Simulation summary

Calculations on amorphous Si82Ca13B5 oxynitride with 56% N with r2SCAN with HSE06's shift (remark: a learned potential made the glass) yield a calculated optical band gap Eg from the Tauc plot of 4.74 eV and a refractive index at 633 nm of 1.819. With r²SCAN, we obtain for Mg₆SnO₈ (Fm3̄m) a largest ωLO among the polar modes of 694 1/cm. With HSE, we obtain for NaCl-type HoN (remark: 4f levels left out) a calculated minimum direct band gap of 1.36 eV. Experiment gives HoN (Fm-3m) a smallest direct gap of 1.48 eV (film, optical spectroscopy). Calculations on a S vacancy defect in C₈H₁₄ClGaN₆S₂ (P1̄) (2i, frac. coords. 0.12 0.62 0.97, atomic μ fixed by the host's decomposition phases) with r2SCAN+rVV10 with HSE06 band edges yield a formation energy (EF = Eg/2) of 1.90 eV. Calculations on Y₃RuO₆ (R3̄) with r²SCAN yield a lattice vibrational free energy at 50 K of 61 meV/atom, a lattice vibrational free energy at 100 K of 60 meV/atom, a lattice vibrational free energy at 200 K of 52 meV/atom, a lattice vibrational free energy at 298 K of 35 meV/atom, a lattice vibrational free energy at 600 K of -52 meV/atom and a lattice vibrational free energy at 1000 K of -224 meV/atom. With r²SCAN, we obtain for HgAlSI (P3m1) an E_form of -0.72 eV per atom. With r²SCAN, we obtain for AgGa₅Se₄S₄ (P4̄2m) (T = 300 K) a median vg of heat-carrying phonons along the κ_max direction of 1.4 km s⁻¹ and a median τph (heat carriers, highest-κ direction) of 13 ps. With r2SCAN with spin–orbit coupling, we obtain for Rb2PaTaO6 (P4mm) an energy separation of the spin-split valence bands of 100 meV, a valence-band spin-splitting coefficient α of 0.50 eV Å and a spin splitting ΔCB of 9 meV. Calculations on mobile electrons in LaAl(BO₃)₂ (R3̄) with HSE06 with spin–orbit coupling yield a Seebeck coefficient at room temperature and a carrier concentration of 1e+18 cm⁻³ of -720 μV/K, a Seebeck coefficient at room temperature and a carrier concentration of 1e+19 cm⁻³ of -522 μV/K, a Seebeck coefficient at room temperature and a carrier concentration of 1e+20 cm⁻³ of -327 μV/K and a Seebeck coefficient at room temperature and a carrier concentration of 1e+21 cm⁻³ of -150 μV/K. Calculations on Hg₄CdSe₂Te₃ (Imm2) (biaxial ε∥ = -1%, (010) plane) with r²SCAN yield an energy relative to the unstrained structure of 1.399 meV/atom and a direction-averaged in-plane stress σip (positive for tension) of -0.682 GPa. With r2SCAN+U, we obtain for Tl₂Fe₂O₇ (R3̄m) a net magnetization of 0.72 μB/atom. Calculations on Ba2SnOF6 (Cc) with r²SCAN (remark: signs depend on the cell's orientation) yield a r31 Pockels coefficient of 0.87 pm/V, a r62 Pockels coefficient of -0.76 pm/V, a r21 Pockels coefficient of -0.67 pm/V, a r23 Pockels coefficient of 0.46 pm/V, a r33 Pockels coefficient of 0.44 pm/V and a r51 Pockels coefficient of -0.40 pm/V. With r2SCAN+rVV10 with HSE06 band edges, we obtain for Fm-3m BaO(100) on P-3m1 AgScSe2(10-12) a valence band offset of the film with respect to the substrate of -0.90 eV and a conduction band offset of the film with respect to the substrate of 0.97 eV. Calculations on KSrP (P4/nmm) with GGA-PBEsol yield an elastic constant C44 of 0.20 GPa and a 50th-percentile optical transition energy of 3.449 eV. Calculations on TaW4Mo5 (P4/mmm) with r²SCAN yield a plasma frequency ωp of 6.57 eV, a root-mean-square Fermi velocity of 7.62 ×10⁵ m/s, a ρ0 × λ of 9.13 ×10⁻¹⁶ Ω m², a plasma frequency along the direction where it is lowest of 6.19 eV, a largest principal value of ωp of 6.75 eV and a resistivity–mean free path product along the best axis of 8.78 ×10⁻¹⁶ Ω m². With r2SCAN+rVV10, we obtain for La₅SnTe₄ (I4/m) a small-sphere absorption in water over the 400–700 nm range of 18 μm²/μm³ and a small-sphere absorption in water over the 700–1350 nm range of 15 μm²/μm³. Calculations on a film of rhombohedral CaCO₃ (0001) on trigonal HfSe₂ (0001) with r2SCAN+rVV10 yield a work of separation of 0.21 J m-2, a minimum interfacial distance of 3.02 Å and an interface dipole potential step ΔV of 0.33 eV. Calculations on a defect pair of Pt at a substitutional site and an interstitial H atom in diamond cubic Si (Fd3̄m) with r²SCAN yield a (+1/0) level relative to the valence band maximum of 0.17 eV and a (0/-1) level relative to the valence band maximum of 0.53 eV. With r²SCAN, we obtain for SnW2O8 (P2/c) a band gap Eg neglecting spin-orbit coupling (r2SCAN) of 3.32 eV. Calculations on Ir₄N (Pm3̄m) with optB86b-vdW yield a polycrystalline Poisson's ratio ν (Hill average) of 0.405, a polycrystalline P-wave velocity of 4.556 km s⁻¹, a vt (polycrystal) of 1.821 km s⁻¹ and a Debye temperature derived from elastic moduli of 258.6 K. With r²SCAN, we obtain for a defect pair of a C-on-O substitution and an interstitial Li atom in beta-Ga₂O₃ a binding energy Eb (C_O⁰ + Liᵢ⁺¹ ⇌ (C_O–Liᵢ)⁺¹, positive if bound) of 0.20 eV and a binding energy Eb (C_O⁻² + Liᵢ⁺¹ ⇌ (C_O–Liᵢ)⁻¹, positive if bound) of 1.20 eV. Calculations on Tm(SeO₃)Cl (Pnma) with the Bethe-Salpeter equation (on r2SCAN's bands) yield a BSE binding energy of the lowest singlet exciton of 1.694 eV, an exciton singlet–triplet splitting of 940.0 meV, a lowest bright exciton oscillator strength for optimally polarised light of 2.95 per nm³, a total oscillator strength per unit volume of the lowest-energy bright exciton of 0.98 per nm³, an energy of the first non-dark singlet exciton relative to the lowest singlet of 0.000 meV and an energy offset ΔE of the lowest optically bright exciton from the lowest singlet state of 0.000 meV. Calculations on CeGdAs (I4/mmm) with r²SCAN yield a real part of the dielectric function at 633 nm of 3.0 and an imaginary part of the dielectric constant at a wavelength of 633 nm of 14. With r2SCAN with spin–orbit coupling, we obtain for Y₂CoRu (Fm3̄m) a Co orbital moment for magnetization along [1 1 1̄] of 0.053 Bohr magnetons and a Co orbital moment for magnetization along [1 1̄ 0] of 0.053 Bohr magnetons.